{"compound": "Cd0.5Mg0.5Se/Zn0.5Mg0.5Se on InP(001)", "method": "HSE06 with spin–orbit coupling", "electron barrier from the first layer into the second [eV]": 0.451, "hole barrier from the first layer into the second [eV]": -0.0155, "calculated first layer's gap [eV]": 2.33, "calculated second layer's gap [eV]": 2.76}
{"compound": "TaNi5", "space_group": "Cmmm", "system": "-0.75% biaxial strain in the (001) plane", "method": "r2SCAN", "lowest optical phonon at the zone centre (negative if imaginary) [cm⁻¹]": 150.6}
{"compound": "3R-silver indium oxide", "method": "optPBE-vdW", "calculated smallest direct gap [eV]": 0.932, "expt.": "smallest direct gap 3.0 eV (3-layer polytype, powder, diffuse reflectance)"}
{"compound": "orthorhombic intermetallic YRhPd4", "space_group": "Cmmm", "method": "r2SCAN", "plasma frequency [eV]": 4.95, "rms Fermi velocity [×10⁵ m/s]": 4.57, "resistivity times mean free path [×10⁻¹⁶ Ω m²]": 10.1, "lowest plasma frequency [eV]": 3.96, "highest plasma frequency [eV]": 5.64, "resistivity times mean free path along best axis [×10⁻¹⁶ Ω m²]": 7.45}